Simulation summary

compound; space group; system; experimental value; method; result
KBaFe2Br8 (potassium barium iron bromide); P1; -; -; r2SCAN+U+rVV10; "E_hull 75 meV per atom; mass density 3.88 g/cm3"
LaHf2F11 (lanthanum hafnium fluoride); Ibam; 300 K; -; r²SCAN; "median phonon MFP for thermal transport 1.8 nm; median phonon group velocity (heat-carrying modes) 2.0 km/s; median relaxation time of heat-carrying phonons 1.1 ps"
Zr3NbRu4B8; Pm; -; -; r²SCAN; total magnetic moment per atom 0.0 μB per atom
Ta5Nb3; P4/mmm; -; -; r²SCAN; "real part ε_1 of the complex permittivity for 633 nm light -3.0; ε_2 at 633 nm 9.0"
TaFe2Pd8 intermetallic; C2/m; -; -; r²SCAN; "Ta 5d partial density of states at the Fermi level per eV per Ta atom 0.84; Fe 3d partial density of states at the Fermi level per eV per Fe atom 0.71; Pd 4d partial density of states at the Fermi level per eV per Pd atom 0.25"
β-GaSe; -; -; "GaSe (P-6m2): thermal conductivity = 16.2 W/(m K) (single crystal, in the basal plane, 300 K, read from curves of Guseinov & Rasulov 1966), thermal conductivity = 2 W/(m K) (single crystal, along c, 300 K, read from curves of Guseinov & Rasulov 1966); GaSe (phase not stated): thermal conductivity = 9 W/(m K) (in the basal plane)"; rev-vdW-DF2; "frequency of the lowest Γ-point optical mode (negative values denote imaginary frequencies) 18.14 cm⁻¹; κ_l,avg (300 K) 14.37 W/mK; phonon thermal conductivity perpendicular to the c-axis at 300 K 20.64 W/mK; c-axis component of the lattice thermal conductivity tensor at 300 K 1.833 W/mK; κ_l,avg (300 K, no isotope scattering) 15.01 W/mK"
Sc12Co6In intermetallic; Im-3; -; -; r²SCAN; "Curie point T_c 193 K; mean-field transition temperature T_MF 286 K; Weiss constant θ 286 K"
Ba3Ag3Cd8 intermetallic; Immm; (123)-oriented surface; -; r²SCAN; work function 3.1 eV
Al2GeS; I-42d; -1% biaxial strain in the (110) plane; -; SevenNet-l3i5 (machine-learned potential); frequency of the lowest Γ-point optical mode (negative values denote imaginary frequencies) 84.62 cm⁻¹
Y3Co8Sn4; P63mc; -; -; r²SCAN; bulk modulus K 111 GPa
Al2PtPdLaAg; P2/c; superlattice with 2/2 periodicity; -; SevenNet-l3i5 (machine-learned potential); bulk modulus K 99 GPa
KBr3; P-1; (110) surface, 10.9 Å film; -; GGA-PBEsol; surface electron affinity (EA) 4.6 eV
Y5Sn3/Ge(111) Schottky contact; -; -; -; r²SCAN; specific interface energy γ_i -0.20 J m-2
La2Pd4AuGe3 (lanthanum palladium gold germanide); P-4m2; -; -; r²SCAN; ρ × λ (worst axis) 22.7 ×10⁻¹⁶ Ω m²
La4Rh7As6; Im-3m; -; -; r²SCAN; "As 4s electron count per atom (filled states) 1.5; centroid of the occupied As 4s PDOS (E_F = 0) -11.68 eV; As 4p electron count per atom (filled states) 3.5; centroid of the occupied As 4p PDOS (E_F = 0) -4.01 eV"
RbAcTiS4 (rubidium actinium titanium sulfide); P21/m; -; -; r2SCAN+rVV10; "E_hull 0.0 meV per atom; cohesive energy (E_coh) 5.07 eV atom⁻¹; mass density 4.02 g/cm3; formation energy with SOC -1.937 eV atom⁻¹"
SrCaMgAsP; Cmc21; at 600 K; -; r2SCAN+rVV10; "lattice thermal conductivity κ_L 1.7 W/mK; isotope-pure lattice thermal conductivity (LTC) 1.7 W/mK; lattice thermal conductivity of a polycrystal with 100 nm grains 1.4 W/mK; lattice heat diffusivity 1.1 mm²/s; volumetric heat capacity at constant volume 1.58 MJ/(m³ K); heat-capacity-weighted anharmonic linewidth (% of frequency) 3.1"
KI; Fm-3m; -; C44 = 3.7 GPa (rocksalt); PBE0; "single-crystal elastic constant C33 25.5 GPa; single-crystal elastic constant C44 3.9 GPa; single-crystal elastic constant C66 3.9 GPa"
ordered Mg0.2Cd0.8Se0.6S0.4; C2; -; -; GW (G₀W₀@PBEsol); calculated E_g 1.8 eV
MnFeGe (manganese iron germanide); P-3m1; 600 K; -; r²SCAN; "median phonon MFP for thermal transport 2.8 nm; median phonon group velocity (heat-carrying modes) 2.6 km/s; median relaxation time of heat-carrying phonons 1.0 ps"
ScAs0.75V0.25O4; I41/amd; disordered solid solution; -; r²SCAN; "mixing energy -0.2 meV per atom; regular-solution interaction parameter -0.005 eV per shared site; mass density 4.25 g/cm3; unit-cell volume increase over the Vegard value 0.0 %"
Y2Rh3Ir intermetallic; R-3m; -; -; r²SCAN; "volume-normalized absorption cross section of a small nanosphere in water (400–700 nm) 12 μm²/μm³; volume-normalized absorption cross section of a small nanosphere in water (700–1350 nm) 2.9 μm²/μm³"
anti-Ruddlesden–Popper Ca4As2O; I4/mmm; electrons; -; r2SCAN+SOC; "(S²σ/τ)_max at T = 300 K 2.9 ×10¹⁰ W/(m K² s); (S²σ/τ)_max at T = 600 K 7.8 ×10¹⁰ W/(m K² s); (S²σ/τ)_max at T = 900 K 14 ×10¹⁰ W/(m K² s)"
Hf4VN4 (hafnium vanadium nitride); I4/m; -; -; r²SCAN; cell volume per atom 12 Å3/atom